First-principles data

With r²SCAN, we obtain for YRuPd2Ga4 (space group R-3m) a real part of the dielectric function at 633 nm of 1.6 and an imaginary part of the dielectric constant at a wavelength of 633 nm of 18.
With HSE06, we obtain for BaSrZrMnO6 (space group F-43m) (spins up-up-down) a largest atomic spin magnetic moment of 2.585 μ_B and a relative total energy (ferromagnetic start = 0) of -11.89 meV per Mn atom.
With r²SCAN+rVV10, we obtain for anti-K2NiF4-type Ba4As2O an electron effective mass in the ab plane of 0.22 m₀ and an electron effective mass along c of 0.84 m₀.
Calculations on alpha-Sr2VO4 with r²SCAN yield a lattice constant a of 3.795 Å, a cell parameter along the c axis of 12.70 Å, a crystal density of 5.270 g/cm^3 and a mean NN distance of 2.096 Å. In the lab, it shows a = 3.839, c = 12.548 Å (powder, 305 K, synchrotron XRD).
With PBEsol0, we obtain for ordered MgTe0.75Se0.25 (space group Pm-3m) a computed VBM–CBM gap of 1.7 eV.
Calculations on magnesium antimonate (space group C2/m) with r²SCAN yield an electron effective mass m* of 0.32 m₀.
Calculations on Pu3Pd4 (space group R-3) with r²SCAN yield a C_abs/V of a small sphere in water (400–700 nm) of 17 μm²/μm³ and a C_abs/V of a small sphere in water (700–1350 nm) of 4.7 μm²/μm³.
Calculations on Ba2HfTaO6 (space group Fm-3m) with r²SCAN yield a bulk elastic modulus of 183 GPa.
With r²SCAN+U, we obtain for Ca2TaMoO6 (space group P21/c) (at 600 K) a 50% thermal conductivity accumulation frequency of 69 cm-1 and a 90% thermal conductivity accumulation frequency of 267 cm-1.
With r²SCAN, we obtain for Hf2ZnN (space group P63/mmc) (P = 6 GPa) a softest optical mode frequency at q = 0 (negative if unstable) of 50.55 cm-1.
With r²SCAN+rVV10, we obtain for the (11-20) surface of Cd5Te4Se (space group P3m1) a surface energy σ of 0.3 J/m².
With r²SCAN, we obtain for LaYMgZn (space group P4mm) an imaginary part of the interband dielectric function at 3 eV of 9.3 and an imaginary part of the interband dielectric function at 5 eV of 5.1.